Formula & Symmetry & lab value & Functional & Result \\
\hline
MoW$_3$ & No. 63 & - & r²SCAN & ħω_p (intraband, unscreened) 7.37 eV; lowest plasmon energy ħω_pl 15.72 eV; absorptance averaged over the solar spectrum in the opaque limit 37 %; T$_{lum}$ (film thickness 10 nm) 17 %; spectral width of the indefinite-permittivity range 0.00 eV; average interband contribution to Im(ε) in the 800–2500 nm range 24 \\
UCoAl & P-62m & - & r²SCAN & ħω_p (intraband, unscreened) 2.60 eV; lowest bare plasma energy over all polarisations 2.01 eV; lowest plasmon energy ħω_pl 16.19 eV; absorptance averaged over the solar spectrum in the opaque limit 41 %; T$_{lum}$ (film thickness 10 nm) 17 %; spectral width of the indefinite-permittivity range 0.00 eV \\
AuCuPdMg & No. 216 & - & r²SCAN & ħω_p (intraband, unscreened) 7.95 eV; plasmonic quality factor −ε$_1$/ε$_2$ at 633 nm 1.2; absorptance averaged over the solar spectrum in the opaque limit 23 %; T$_{lum}$ (film thickness 10 nm) 44 %; average interband contribution to Im(ε) in the 800–2500 nm range 7.8 \\
Sn$_2$Pd$_9$Sb & No. 123 & - & r²SCAN & ħω_p (intraband, unscreened) 3.00 eV; lowest bare plasma energy over all polarisations 2.61 eV; lowest plasmon energy ħω_pl 21.21 eV; plasmonic quality factor −ε$_1$/ε$_2$ at 633 nm 0.29; absorptance averaged over the solar spectrum in the opaque limit 36 %; T$_{lum}$ (film thickness 10 nm) 16 % \\
AuGeSi & No. 38 & - & r²SCAN & ħω_p (intraband, unscreened) 4.35 eV; lowest bare plasma energy over all polarisations 1.96 eV; lowest plasmon energy ħω_pl 12.51 eV; interband transition threshold 0.88 eV; absorptance averaged over the solar spectrum in the opaque limit 56 %; T$_{lum}$ (film thickness 10 nm) 32 % \\
AlGa$_5$Sc$_6$ & No. 71 & - & r²SCAN & ħω_p (intraband, unscreened) 3.61 eV; lowest bare plasma energy over all polarisations 3.47 eV; lowest plasmon energy ħω_pl 14.41 eV; plasmonic quality factor −ε$_1$/ε$_2$ at 633 nm 0.06; absorptance averaged over the solar spectrum in the opaque limit 42 %; T$_{lum}$ (film thickness 10 nm) 18 % \\
PtTe2 & P-3m1 & plasma energy = 3.43 eV (in the basal plane, 10 K, Drude-Lorentz fit to infrared conductivity) & r2SCAN+rVV10 & ħω_p (intraband, unscreened) 4.12 eV; lowest bare plasma energy over all polarisations 4.00 eV; lowest plasmon energy ħω_pl 19.28 eV; plasmonic quality factor −ε$_1$/ε$_2$ at 633 nm 0.07; absorptance averaged over the solar spectrum in the opaque limit 38 %; T$_{lum}$ (film thickness 10 nm) 16 % \\
Ag$_2$Cs$_3$I$_7$ & No. 139 & - & r2SCAN+rVV10 & ħω_p (intraband, unscreened) 2.15 eV; lowest bare plasma energy over all polarisations 0.31 eV; lowest plasmon energy ħω_pl 11.19 eV; absorptance averaged over the solar spectrum in the opaque limit 75 %; T$_{lum}$ (film thickness 10 nm) 92 %; spectral width of the indefinite-permittivity range 0.50 eV \\
MgY$_3$ & No. 71 & - & r²SCAN & ħω_p (intraband, unscreened) 2.67 eV; lowest bare plasma energy over all polarisations 2.34 eV; lowest plasmon energy ħω_pl 11.73 eV; plasmonic quality factor −ε$_1$/ε$_2$ at 633 nm 0.06; absorptance averaged over the solar spectrum in the opaque limit 43 %; T$_{lum}$ (film thickness 10 nm) 24 % \\
Zn$_3$Ag$_2$Mg$_3$ & No. 47 & - & r²SCAN & ħω_p (intraband, unscreened) 7.59 eV; lowest bare plasma energy over all polarisations 7.07 eV; lowest plasmon energy ħω_pl 10.51 eV; plasmonic quality factor −ε$_1$/ε$_2$ at 633 nm 1.1; absorptance averaged over the solar spectrum in the opaque limit 19 %; T$_{lum}$ (film thickness 10 nm) 16 % \\
Ca2MgPt2Ga3 & Cm & - & r²SCAN & ħω_p (intraband, unscreened) 4.26 eV; lowest bare plasma energy over all polarisations 3.09 eV; lowest plasmon energy ħω_pl 13.16 eV; plasmonic quality factor −ε$_1$/ε$_2$ at 633 nm 0.54; absorptance averaged over the solar spectrum in the opaque limit 39 %; T$_{lum}$ (film thickness 10 nm) 36 % \\
CuRhSc$_2$ & No. 225 & - & r²SCAN & ħω_p (intraband, unscreened) 5.60 eV; lowest plasmon energy ħω_pl 12.72 eV; plasmonic quality factor −ε$_1$/ε$_2$ at 633 nm 0.14; absorptance averaged over the solar spectrum in the opaque limit 40 %; T$_{lum}$ (film thickness 10 nm) 45 %; average interband contribution to Im(ε) in the 800–2500 nm range 25 \\
ZrYSi & No. 129 & - & r²SCAN & ħω_p (intraband, unscreened) 2.92 eV; lowest bare plasma energy over all polarisations 1.80 eV; lowest plasmon energy ħω_pl 15.17 eV; absorptance averaged over the solar spectrum in the opaque limit 50 %; T$_{lum}$ (film thickness 10 nm) 24 %; spectral width of the indefinite-permittivity range 0.00 eV \\
AgNiCa & No. 74 & - & r²SCAN & ħω_p (intraband, unscreened) 3.81 eV; lowest bare plasma energy over all polarisations 3.75 eV; lowest plasmon energy ħω_pl 9.41 eV; plasmonic quality factor −ε$_1$/ε$_2$ at 633 nm 0.22; absorptance averaged over the solar spectrum in the opaque limit 36 %; T$_{lum}$ (film thickness 10 nm) 26 % \\
AlAg$_5$Pd$_2$ & No. 55 & - & r²SCAN & ħω_p (intraband, unscreened) 5.33 eV; lowest bare plasma energy over all polarisations 4.72 eV; plasmonic quality factor −ε$_1$/ε$_2$ at 633 nm 1.7; absorptance averaged over the solar spectrum in the opaque limit 25 %; T$_{lum}$ (film thickness 10 nm) 45 %; spectral width of the indefinite-permittivity range 0.00 eV \\
Ti$_6$C$_5$ & No. 12 & - & r²SCAN & ħω_p (intraband, unscreened) 3.44 eV; lowest bare plasma energy over all polarisations 3.16 eV; lowest plasmon energy ħω_pl 11.68 eV; absorptance averaged over the solar spectrum in the opaque limit 51 %; T$_{lum}$ (film thickness 10 nm) 25 %; spectral width of the indefinite-permittivity range 0.00 eV \\
Pd$_5$Sr & No. 191 & - & r²SCAN & ħω_p (intraband, unscreened) 4.65 eV; lowest bare plasma energy over all polarisations 4.27 eV; lowest plasmon energy ħω_pl 7.56 eV; plasmonic quality factor −ε$_1$/ε$_2$ at 633 nm 0.50; absorptance averaged over the solar spectrum in the opaque limit 35 %; T$_{lum}$ (film thickness 10 nm) 27 % \\
Zn$_{13}$Li & No. 226 & - & r²SCAN & ħω_p (intraband, unscreened) 3.85 eV; lowest plasmon energy ħω_pl 11.66 eV; plasmonic quality factor −ε$_1$/ε$_2$ at 633 nm 0.44; absorptance averaged over the solar spectrum in the opaque limit 29 %; T$_{lum}$ (film thickness 10 nm) 10 %; average interband contribution to Im(ε) in the 800–2500 nm range 59 \\
Pb$_2$Lu & No. 139 & - & r²SCAN & ħω_p (intraband, unscreened) 7.02 eV; lowest bare plasma energy over all polarisations 6.36 eV; lowest plasmon energy ħω_pl 13.33 eV; plasmonic quality factor −ε$_1$/ε$_2$ at 633 nm 0.79; absorptance averaged over the solar spectrum in the opaque limit 27 %; T$_{lum}$ (film thickness 10 nm) 21 % \\
ZnSc$_6$Sb$_2$ & No. 189 & - & r²SCAN & ħω_p (intraband, unscreened) 1.67 eV; lowest bare plasma energy over all polarisations 1.36 eV; lowest plasmon energy ħω_pl 14.51 eV; absorptance averaged over the solar spectrum in the opaque limit 53 %; T$_{lum}$ (film thickness 10 nm) 38 %; spectral width of the indefinite-permittivity range 0.00 eV \\
Mo$_5$W$_4$Sc & No. 123 & - & r²SCAN & ħω_p (intraband, unscreened) 4.48 eV; lowest bare plasma energy over all polarisations 2.47 eV; lowest plasmon energy ħω_pl 15.46 eV; plasmonic quality factor −ε$_1$/ε$_2$ at 633 nm 0.18; absorptance averaged over the solar spectrum in the opaque limit 34 %; T$_{lum}$ (film thickness 10 nm) 17 % \\
ScNbCoRu & F-43m & - & r²SCAN & ħω_p (intraband, unscreened) 3.29 eV; lowest plasmon energy ħω_pl 13.90 eV; absorptance averaged over the solar spectrum in the opaque limit 44 %; T$_{lum}$ (film thickness 10 nm) 15 %; average interband contribution to Im(ε) in the 800–2500 nm range 34 \\
Pt9AuGa2 & P4/mmm & - & r²SCAN & ħω_p (intraband, unscreened) 4.58 eV; lowest bare plasma energy over all polarisations 3.54 eV; plasmonic quality factor −ε$_1$/ε$_2$ at 633 nm 0.17; absorptance averaged over the solar spectrum in the opaque limit 33 %; T$_{lum}$ (film thickness 10 nm) 15 %; spectral width of the indefinite-permittivity range 0.00 eV \\
RbI$_2$Br$_4$ & No. 70 & - & r2SCAN+rVV10 & ħω_p (intraband, unscreened) 1.66 eV; lowest bare plasma energy over all polarisations 0.02 eV; lowest plasmon energy ħω_pl 1.22 eV; interband transition threshold 1.72 eV; transparency window width above the plasmon energy 0.50 eV; absorptance averaged over the solar spectrum in the opaque limit 81 % \\